DFT results

V2MoFe [Fm-3m] | DFT-HSE06 | mean atomic volume 12.7 Å³/atom
strontium dicarbide-II | DFT-r2SCAN | mean atomic volume 19.3 Å³/atom; vs measured: volume = 19.25 Å³/atom (diffraction)
cobalt nickel germanide CoNi3Ge2 [P4mm, #99], +0.8% biaxial strain parallel to (001) | LAK | mean atomic volume 12.6 Å³/atom
intermetallic MnCoZn2 [P4/mmm, #123] | DFT-r2SCAN | mean atomic volume 12.8 Å³/atom
holmium scandium oxide Ho3ScO6 [R-3, #148] | DFT-r2SCAN | mean atomic volume 13.9 Å³/atom
O14 P4 Ru2 Tl1 [P-1, #2] | DFT-r2SCAN | mean atomic volume 12.7 Å³/atom
titanium manganese arsenide TiMnAs [P-62m, #189] | DFT-r2SCAN | mean atomic volume 14.7 Å³/atom
rubidium potassium mercury selenide RbKHgSe [F-43m, #216] | r2SCAN+rVV10 | mean atomic volume 32.2 Å³/atom
Be1 Cd1 Se1 Te3 Zn2 [Pm, #6] | DFT-PBEsol | mean atomic volume 26.4 Å³/atom
sodium cerium fluoride Na3CeF7 [Cm, #8] | DFT-r2SCAN | mean atomic volume 14.9 Å³/atom
intermetallic Pt3Cu2 [R-3m, #166], at p = 8 GPa | DFT-PBEsol | mean atomic volume 13.3 Å³/atom
211 MAX phase vanadium aluminium carbide, under uniaxial strain of +4.5% in the [1-100] direction | SCAN+rVV10 | mean atomic volume 12.0 Å³/atom
MgGeN2 [P3m1], -3% uniaxial strain along [0001] | PET-MAD-S 1.6 (machine-learned potential) | mean atomic volume 11.7 Å³/atom
Sr6CuSb2 [P-62m] | r2SCAN+rVV10 | mean atomic volume 36.1 Å³/atom
Co1 Cu2 O5 Si1 [C2/m, #12] | r2SCAN+U | mean atomic volume 11.4 Å³/atom
Na8Pd4TeS7 [P1] | rev-vdW-DF2 | mean atomic volume 20.8 Å³/atom
calcium aluminum selenide CaAl2Se4 [P-3m1, #164] | r2SCAN+rVV10 | mean atomic volume 25.6 Å³/atom
B2 In1 P3 [P3m1, #156] | DFT-r2SCAN | mean atomic volume 16.0 Å³/atom
nickel hafnium zirconium sulfide Ni2HfZrS6 [R3m, #160] | r2SCAN+rVV10 | mean atomic volume 19.9 Å³/atom
intermetallic TiTaWIr [F-43m, #216] | DFT-r2SCAN | mean atomic volume 15.8 Å³/atom
intermetallic Y5Ru4Ga [P4/mmm, #123] | DFT-PBEsol | mean atomic volume 19.6 Å³/atom
lithium bismuth niobium oxide LiBi4Nb3O14 [C2/c, #15] | DFT-r2SCAN | mean atomic volume 13.7 Å³/atom; vs measured: volume = 13.56 Å³/atom (293 K, diffraction)
calcium squarate (CaC4O4) [I4_1/amd, #141], under uniaxial strain of -1.6% in the [100] direction | DFT-HSE06 | mean atomic volume 13.5 Å³/atom
tetragonal Heusler Rh2FeSn | HSEsol | mean atomic volume 14.5 Å³/atom